First-principles data

| Compound | Space group | Case | Functional | Remark | Result | measured |
|---|---|---|---|---|---|---|
| ErTmAg2Te4 | Cmm2, no. 35 | - | r²SCAN+rVV10 | - | mean atomic volume 28.4 Å3/atom | - |
| BaLaCuSe3 | Pnma, no. 62 | - | r²SCAN+rVV10 | - | bulk modulus (K) 44.8 GPa | - |
| Ba2In2Bi5 | P4/mmm, no. 123 | - | r²SCAN+rVV10 | - | CIE L* 83; CIE a* 1; CIELAB b* 1; CIELAB chroma C* 2 | - |
| La2RuIr3Si4 | P-4m2, no. 115 | - | r²SCAN | - | occupation n_5d per Ir atom 8.1; centroid of the occupied Ir 5d PDOS (EF = 0) -3.20 eV; occupation n_3p per Si atom 2.7; centroid of the occupied Si 3p PDOS (EF = 0) -3.89 eV | - |
| Pt8Zn2Al | C2/m, no. 12 | - | r²SCAN | - | plasma energy ħω_p 3.45 eV; Fermi velocity vF (rms) 2.90 ×10⁵ m/s; ρλ 15.3 ×10⁻¹⁶ Ω m²; ωp,min 3.24 eV; largest intraband plasma frequency 3.72 eV; ρ0λ along the best axis 13.5 ×10⁻¹⁶ Ω m² | - |
| La4Mn3TiO12 | P-1 | - | r²SCAN+U | - | occupation n_5d per La atom 1.1; barycentre of the filled part of the La 5d band referenced to the valence band edge Ev -4.37 eV; occupation n_4f per La atom 0.2; barycentre of the filled part of the La 4f band referenced to the valence band edge Ev -3.40 eV; occupation n_3d per Mn atom 5.0; barycentre of the filled part of the Mn 3d band referenced to the valence band edge Ev -3.85 eV | - |
| ScMn4Ga8 | I4/mmm, no. 139 | - | r²SCAN | - | plasma energy ħω_p 3.85 eV; Fermi velocity vF (rms) 4.33 ×10⁵ m/s; ρλ 16.4 ×10⁻¹⁶ Ω m²; ωp,min 3.73 eV; largest intraband plasma frequency 3.90 eV; ρ0λ along the best axis 15.9 ×10⁻¹⁶ Ω m² | - |
| V6WRe | P4/mmm, no. 123 | - | r²SCAN | - | computed Eg (with SOC) 0.00 eV | - |
| LiFeGe2O6 | C2/c, no. 15 | - | r²SCAN+U | - | average net Bader charge per Li atom 0.92 e; average net Bader charge per Fe atom 1.98 e; average net Bader charge per Ge atom 2.47 e; average net Bader charge per O atom -1.31 e | - |
| Y2Au3Zn4Ga | P-4m2, no. 115 | - | r²SCAN | - | energy width ΔE of the hyperbolic window 0.00 eV; mean imaginary dielectric constant ε₂ due to interband transitions at wavelengths of 800 to 2500 nm 37 | - |
| TlBr2I | C2/m, no. 12 | - | LDA | - | mean atomic volume 32.4 Å3/atom | - |
| YAu2ZnAl2 | P-3m1 | - | r²SCAN | - | electronic density of states at the Fermi level N(EF) 0.43 per eV per atom | - |
| Rb2KGaBr4 | P2/m, no. 10 | - | r²SCAN+rVV10 | - | size of the Ga NMR quadrupolar coupling CQ 1.43 MHz; highest Ga NQR frequency 0.730 MHz | - |
| ScFeRu2C | P4/mmm, no. 123 | - | r²SCAN + spin-orbit coupling | - | orbital magnetic moment of iron with spins along the a axis 0.032 Bohr magnetons | - |
| BaNdInO4 | P21/c | - | r²SCAN | - | √⟨u²⟩ per Cartesian component for Ba at 298 K 0.094 angstrom; √⟨u²⟩ per Cartesian component for Nd at 298 K 0.075 angstrom; √⟨u²⟩ per Cartesian component for In at 298 K 0.068 angstrom; √⟨u²⟩ per Cartesian component for O at 298 K 0.103 angstrom | - |
| InAlP2 | I-42d, no. 122 | +3% biaxial strain parallel to (001), zero out-of-plane strain | HISS+SOC | - | softest optical mode frequency at q = 0 (negative if unstable) 96.51 cm-1 | - |
| Zr4InN2 | Cmcm, no. 63 | - | r²SCAN | - | size of the N NMR quadrupolar coupling CQ 0.452 MHz; highest N NQR frequency 0.431 MHz | - |
| (001)-oriented NaCuF3 surface | P2_1/c, no. 14 | terminated by Na over F, from the bulk band edges | r²SCAN | - | surface ionization potential 5.07 eV | - |
| Ca4Sb2Te | I-42d, no. 122 | - | HSE06 + spin-orbit coupling | - | undoped Seebeck coefficient at 900 K in the density-of-states scattering model 881 uV/K | - |
| β-Li3TaO4 | - | oxygen monovacancy, Wyckoff position 8f (0.2, 0.12, 0.37) | r²SCAN with HSE06 band edges | further charges may be stable | spectral width of the emission at T = 300 K (h⁺ capture, initial q = +1) 0.78 eV | - |
| N | C2/c | - | DD-r²SCANH | - | computed VBM–CBM gap 14.87 eV | N2 (Pa-3): optical gap = 8.5 eV (film, 6 K, VUV absorption) |
| C14H8S6 | P2_1/c, no. 14 | - | PET-OMat-S+D3(BJ) (machine-learned potential) | - | softest optical mode frequency at q = 0 (negative if unstable) 13.11 cm-1 | - |
| La6Se5S | C2/m, no. 12 | - | r²SCAN+rVV10 | - | occupation n_5d per La atom 2.1; occupation n_4f per La atom 0.2; centroid of the occupied La 4f PDOS (EF = 0) -2.30 eV; occupation n_4p per Se atom 4.4; centroid of the occupied Se 4p PDOS (EF = 0) -4.43 eV; occupation n_3p per S atom 4.4 | - |
| cubic SrTiO3 (100)/orthorhombic ZnSb (100) interface | - | - | r²SCAN+rVV10 | - | ideal work of separation 0.397 J/m^2; shortest interatomic distance across the interface 2.13 angstrom; interfacial dipole -2.07 eV | - |
| ZnGa3ON3 | P1, no. 1 | - | r²SCAN with HSE06 band edges | - | p-type limit of EF − EV 2.16 eV; depth of the n-type pinning level below EC 0.10 eV | - |
| SrNiP2O7 | P2_1/c, no. 14 | - | r²SCAN+U | - | isochoric specific heat capacity (298 K) 0.567 J/(g K) | - |
| RaCo2F6 | P-31m, no. 162 | - | r²SCAN+U | - | Co-projected spin moment magnitude from a calculation with spin-orbit coupling 2.65 Bohr magnetons; spin contribution to the total magnetic moment with SOC 5.99 μB per formula unit | - |
| HfRhPdGa | F-43m | - | r²SCAN | - | E_f -0.81 eV per atom | - |
| amorphous Zn61In17Ga13Mg9 oxide | - | - | r²SCAN+rVV10 | a learned potential made the glass | gravimetric density 5.602 g/cm³; modulus of elasticity in tension 103.425 GPa; mean cation coordination number 4.486; average bond distance 2.014 angstrom; formation energy -1.765 eV per atom | - |
| La3Rh2Pt7 | R-3m, no. 166 | - | r²SCAN | - | (ρλ)_max (worst transport axis) 34.1 ×10⁻¹⁶ Ω m² | - |
| sulvanite-type Cu3NbS4 | - | - | GGA-PBEsol | - | mean atomic volume 19.9 Å3/atom | volume = 20.80 Å³/atom (294 K, diffraction) |
| Ba3Ga2Pb2 | Immm, no. 71 | - | r²SCAN | - | mean atomic volume 36.1 Å3/atom | - |